Simulation summary

At the r²SCAN+D3(BJ) level, ordered Hf0.75Zr0.25Se1.5Te0.5 (P2/m) shows a cell parameter a of 6.597 Å, a b of 3.795 Å, a lattice constant c of 12.87 Å, a mass density of 6.986 g cm⁻³, a ⟨dNN⟩ of 2.708 Å and a lattice parameter β (conventional cell) of 90.02 °.
At the vdW-DF-cx level, rocksalt uranium(III) nitride shows a cell parameter a of 4.826 Å. In experiments on it, a = 4.889 Å (polycrystal, 92.2% dense, X-ray diffraction).